DFT results

Ba2CaYSe4 (space group P2/m) by r2SCAN+rVV10 -> visible transmittance T_vis at a film thickness of 10 nm 94 %, width of the hyperbolic frequency range 0.00 eV, average interband contribution to Im(ε) in the 800–2500 nm range 0.65
Ba4Hf3O10 (space group I4/mmm), Al on Hf's site, site 4e at 0 0 0.14 by r2SCAN with HSE06 band edges -> FWHM at 300 K of the luminescence from electron capture by a centre of charge 0 0.62 eV
Ga2 Ni1 V1 (space group P4/mmm, tetragonal) by PET-OMat-S (machine-learned potential) -> cell volume per atom 13.2 Å³ per atom
Ca5 Mg6 Y1 (space group Immm, orthorhombic) by r²SCAN -> stiffness coefficient c44 31.3 GPa, stiffness coefficient c55 7.2 GPa, stiffness coefficient c66 31.0 GPa
Ca2 F2 Te1 (space group I4/mmm, tetragonal) by GGA-PBEsol (remark: doubtful: two programs disagree under PBEsol) -> phonon thermal conductivity along the c-axis at 300 K 3.138 W m-1 K-1
La7GdO12 (space group I212121) by r²SCAN -> percent change in lattice parameter a per 1% change in volume 0.33, percent change in lattice parameter b per 1% change in volume 0.34, % change in c per 1% change in cell volume 0.33
scheelite-type hafnium germanate, T = 600 K by r²SCAN -> median mean free path of heat-carrying phonons 25 nm, median speed of heat-carrying phonons 3.2 km s⁻¹, median relaxation time τ of the heat carriers 6.2 ps
Cu3 S3 Sr1 (space group P6_3/m, hexagonal) by r²SCAN -> mean Bader charge on strontium atoms 1.53 e, mean Bader charge on copper atoms 0.52 e, mean Bader charge on sulfur atoms -1.03 e
FeRh2S4 (space group P-1) by HISS (remark: doubtful: the result may owe much to the strain of another method's geometry) -> largest atomic spin magnetic moment 1.747 μB
N5 Ti6 (space group C2/m, monoclinic) by Meep, on r2SCAN -> dense-line contrast of the mask 98.1 %, best focus (BF) difference between two pitches on the photomask 5.9 nm
BiSe2 (bismuth diselenide) (space group C2/m, monoclinic) by r2SCAN+rVV10 -> calculated energy gap 0.99 eV
Cs1 La1 Mg1 Se3 (space group Cmcm, orthorhombic) by HSE -> calculated energy gap 3.37 eV
marcasite-type osmium ditelluride by r2SCAN with spin–orbit coupling (remark: The undoped crystal's own electrons and holes change the coefficient by 10 μV/K or more up to 10¹⁹ per cm³ at 900 K, and the second set's often at heavier doping and lower temperature too. Those values hang on the gap, and on giving electrons and holes the same relaxation time. r2SCAN usually makes a gap too narrow. HSE06 gives these bands a gap of 1.07 eV) -> intrinsic Seebeck coefficient at 600 K -98 μV/K, intrinsic Seebeck coefficient at 900 K -93 μV/K
F (fluorine) (space group Cmce, orthorhombic), under 3 GPa by rVV10 -> frequency of the lowest Γ-point optical mode (negative values denote imaginary frequencies) 57.84 cm-1
rock-salt HfN (space group Fm-3m), at 300 K by r²SCAN -> 50% thermal conductivity accumulation frequency 98 cm-1, 90% thermal conductivity accumulation frequency 140 cm-1
H4 Pd1 Rb2 (100) (space group P4_2/mnm, tetragonal), H termination above Rb2PdH2, from the bulk band edges by r²SCAN -> surface ionisation energy 4.84 eV
Ca2 O4 Ti1 (space group Pnma, orthorhombic), Li_Ca center, 4a (0, 0, 0), allowed μ_i giving the lowest defect ΔH_f by r2SCAN with HSE06 band edges (remark: further charges may be stable) -> formation energy with the Fermi level at midgap 0.64 eV
Cd2 Cr1 F8 Li1 (space group Cmmm, orthorhombic) by r2SCAN+U shifted to the HSE06 gap -> direct optical absorption onset E_onset at 1 μm⁻¹ 5.73 eV, calculated offset of the absorption onset above the band gap 0.46 eV, direct optical absorption onset E_onset at 10 μm⁻¹ 7.45 eV, absorption coefficient at 589 nm from direct transitions 0.00 per μm, η_max of an ideal 0.5 μm thick solar cell (direct transitions only) 0.0 %
HfGa2Al6 (space group C2/m) by r²SCAN -> 5d-projected local density of states at the Fermi level per eV per hafnium atom 0.79, 4s-projected local density of states at the Fermi level per eV per gallium atom 0.054, 4p-projected local density of states at the Fermi level per eV per gallium atom 0.21, 3p-projected local density of states at the Fermi level per eV per aluminum atom 0.19
Al4 Si1 (space group I4/m, tetragonal) by r²SCAN -> optical reflectivity R at 450 nm 89 %, optical reflectivity R at 550 nm 88 %, optical reflectivity R at 633 nm 87 %, optical reflectivity R at 650 nm 86 %
Au2 Ge1 O4 Sr1 (space group I222, orthorhombic), uniaxial [010] strain of -3%, laterally clamped by HSE -> calculated minimum vertical band gap 2.043 eV, strain energy E_s 6.836 meV/atom, stress along the uniaxial loading direction (positive for tension) -4.055 GPa
crystalline ZrN in contact with a-Al2O3, with 7 interfacial O atoms per nm² by r²SCAN (remark: a learned potential made the glass) -> Φ_m of the separated electrode 4.621 eV
Cd1 O2 S12 Sn4 Sr4 Zn1 (space group P-4, tetragonal) by GGA-PBEsol (remark: without LO-TO splitting) -> highest Γ-point phonon frequency 609 cm-1
K1 S2 Y1 (space group P6_3/mmc, hexagonal) by HSE -> cell volume per atom 25.9 Å³ per atom [measured: K1 S2 Y1 (R-3m): volume 25.54 Å³/atom (293 K, diffraction)]
Ag7Au3 (space group C2/m) by r²SCAN -> stiffness coefficient c46 2.6 GPa
Mg1 O1 Sc3 (space group Cmmm, orthorhombic) by GGA-PBEsol -> cell volume per atom 17.8 Å³ per atom
La1 Na1 Se2 (space group P-3m1, trigonal) by PET-OMAD-S (machine-learned potential) -> frequency of the lowest Γ-point optical mode (negative values denote imaginary frequencies) 75.47 cm-1, isotropic average of the lattice thermal conductivity tensor at 300 K 1.222 W m-1 K-1, κ_ph(300 K) perpendicular to the c axis 1.337 W m-1 K-1, phonon thermal conductivity along the c-axis at 300 K 0.994 W m-1 K-1, κ_l,avg (300 K, no isotope scattering) 1.226 W m-1 K-1
VSiTe3 (space group P-1) by r2SCAN+rVV10 -> bulk modulus 22.8 GPa
14H-silicon carbide by r²SCAN -> elastic compliance sum S11 + S12 at 0 K 1.64 1/TPa, s13(0 K) -0.14 1/TPa, s33(0 K) 1.80 1/TPa
NaCl-type indium(III) phosphide, uniaxially strained by -2.25% along [111] by optB86b-vdW -> density of states N(E) averaged over approximately E_F ± 0.2 eV 0.544 states/eV per atom, average band velocity magnitude at E_F 7.181 10⁵ m/s, strain energy E_s 3.036 meV/atom, stress along the uniaxial loading direction (positive for tension) -1.943 GPa
B1 Dy1 Pt3 (space group P4mm, tetragonal) by r²SCAN -> stiffness coefficient c11 277 GPa, stiffness coefficient c12 165 GPa, stiffness coefficient c13 159 GPa, stiffness coefficient c33 263 GPa, stiffness coefficient c44 47.7 GPa, stiffness coefficient c66 127 GPa
Zn2SiO4-III (space group Pnma), +1% biaxial strain in the (010) plane, other dimensions held by GGA-PBEsol -> strain energy E_s 1.433 meV/atom, mean biaxial stress (tension positive) 1.833 GPa